First-principles data

Li2ClI (I-42d), -3% biaxial strain in the (001) plane by DFT (r2SCAN) (remark: without LO-TO splitting) -> maximum zone-center phonon frequency (no LO-TO splitting) 397 cm-1
Ca₂CdSb₂ (Pnma) by r2SCAN+rVV10 (remark: without LO-TO splitting) -> maximum zone-center phonon frequency (no LO-TO splitting) 236 cm-1
KAu₂PSe₄ (I222) by DFT (r2SCAN) (remark: without LO-TO splitting) -> maximum zone-center phonon frequency (no LO-TO splitting) 416 cm-1
PoCl (C2/m), (001)-plane biaxial strain: +0.75% by DFT (LDA) (remark: doubtful: it relaxed to a cell whose proportions differ from the given one's by over 8%; without LO-TO splitting) -> maximum zone-center phonon frequency (no LO-TO splitting) 190 cm-1
Hf2ZnN (R-3m) by hybrid DFT (HSE06) (remark: without LO-TO splitting) -> maximum zone-center phonon frequency (no LO-TO splitting) 543 cm-1
Ag₂CuAl₃ (Cmmm) by HSE12s (remark: without LO-TO splitting) -> maximum zone-center phonon frequency (no LO-TO splitting) 280 cm-1
indium monoantimonide (InSb), uniaxial [110] strain of -1% by DFT (r2SCAN) (remark: without LO-TO splitting) -> maximum zone-center phonon frequency (no LO-TO splitting) 175 cm-1 [lab value: unstrained InSb (F-43m): highest zone-centre phonon = 184.8 cm⁻¹]
LiBeP (F4̄3m) by DFT (LDA) (remark: without LO-TO splitting) -> maximum zone-center phonon frequency (no LO-TO splitting) 484 cm-1
MoCo₂Ti (I4/mmm) by MACE-MPA-0 (machine-learned potential) (remark: without LO-TO splitting) -> maximum zone-center phonon frequency (no LO-TO splitting) 266 cm-1
KSc(SO₄)₂ (P3̄m1) by DFT (r2SCAN) (remark: has imaginary modes; without LO-TO splitting) -> maximum zone-center phonon frequency (no LO-TO splitting) 1304 cm-1
W₂RuPt (P4/mmm) by PET-OMat-S (machine-learned potential) (remark: without LO-TO splitting) -> maximum zone-center phonon frequency (no LO-TO splitting) 206 cm-1
Cd₅Sn₃Se₈ (R3̄m), (0001)-plane biaxial strain: +3% by PET-OMat-S (machine-learned potential) (remark: without LO-TO splitting) -> maximum zone-center phonon frequency (no LO-TO splitting) 136 cm-1
La₂PtSn₃ (Imm2) by DFT-PBEsol (remark: without LO-TO splitting) -> maximum zone-center phonon frequency (no LO-TO splitting) 222 cm-1
Mg4Zn2S4TeSe (Cm), +1.5% shear strain between [001] and [010] by DFT (r2SCAN) (remark: without LO-TO splitting) -> maximum zone-center phonon frequency (no LO-TO splitting) 352 cm-1
WCuAl (Fmmm) by SevenNet-0 (machine-learned potential) (remark: doubtful: it relaxed to a cell whose proportions differ from the given one's by over 8%; without LO-TO splitting) -> maximum zone-center phonon frequency (no LO-TO splitting) 374 cm-1
K₂Ag₂TiS₄ (C222) by DFT-PBEsol (remark: without LO-TO splitting) -> maximum zone-center phonon frequency (no LO-TO splitting) 408 cm-1
HgPSeS₂ (C2/m), in the unit cell of ZnPSeS₂ by rVV10 (remark: without LO-TO splitting) -> maximum zone-center phonon frequency (no LO-TO splitting) 552 cm-1
defect chalcopyrite cadmium indium selenide by r2SCAN+rVV10 (remark: without LO-TO splitting) -> maximum zone-center phonon frequency (no LO-TO splitting) 220 cm-1
V₂CrCo (P4/mmm) by DFT-PBEsol (remark: without LO-TO splitting) -> maximum zone-center phonon frequency (no LO-TO splitting) 336 cm-1
Na₃RhH₆ (Pnma) by DFT (r2SCAN) (remark: without LO-TO splitting) -> maximum zone-center phonon frequency (no LO-TO splitting) 2006 cm-1
Sr₂AuO₂F (R3̄m) by DFT (r2SCAN) (remark: has imaginary modes; without LO-TO splitting) -> maximum zone-center phonon frequency (no LO-TO splitting) 599 cm-1
Sr2PdPt (R3m), on the lattice of Sr2PdCu by DFT (r2SCAN) (remark: without LO-TO splitting) -> maximum zone-center phonon frequency (no LO-TO splitting) 222 cm-1
BeMg₃S₂Se₂ (R3m) by DFT-PBEsol (remark: without LO-TO splitting) -> maximum zone-center phonon frequency (no LO-TO splitting) 583 cm-1
Pb₇STe₆ (R3̄m) by DFT-PBEsol (remark: without LO-TO splitting) -> maximum zone-center phonon frequency (no LO-TO splitting) 182 cm-1
zirconium trisulphide (ZrS₃) (P2₁/m) by rev-vdW-DF2 (remark: without LO-TO splitting) -> maximum zone-center phonon frequency (no LO-TO splitting) 504 cm-1 [lab value: highest zone-centre phonon = 527 cm⁻¹ (298 K, Ag mode, Raman)]
chalcopyrite magnesium germanium diphosphide, uniaxial [001] strain of +0.8% by DFT-PBEsol (remark: without LO-TO splitting) -> maximum zone-center phonon frequency (no LO-TO splitting) 380 cm-1
MgTaRu₂ (Fm3̄m) by CHGNet 0.3.0 (machine-learned potential) (remark: without LO-TO splitting) -> maximum zone-center phonon frequency (no LO-TO splitting) 212 cm-1
β-cristobalite silicon(IV) oxide (I4̄2d) by PET-OMAD-S (machine-learned potential) (remark: without LO-TO splitting) -> maximum zone-center phonon frequency (no LO-TO splitting) 1092 cm-1 [lab value: SiO2 (P42/mnm): highest zone-centre phonon = 966.2 cm⁻¹ (Raman)]
Nb2CoIr3 (R-3m) by DFT-PBEsol (remark: without LO-TO splitting) -> maximum zone-center phonon frequency (no LO-TO splitting) 336 cm-1
ordered InSe₀.₇₅S₀.₂₅ (R3m) by rVV10 (remark: without LO-TO splitting) -> maximum zone-center phonon frequency (no LO-TO splitting) 246 cm-1
BeZn₃S₄ (P4̄3m), uniaxial [001] strain of +0.8% by DFT (r2SCAN) (remark: without LO-TO splitting) -> maximum zone-center phonon frequency (no LO-TO splitting) 489 cm-1
indium monoarsenide (InAs) by hybrid DFT (HSE06) (remark: without LO-TO splitting) -> maximum zone-center phonon frequency (no LO-TO splitting) 213 cm-1 [lab value: highest zone-centre phonon = 221.8 cm⁻¹ (polycrystal, 295 K, micro-Raman)]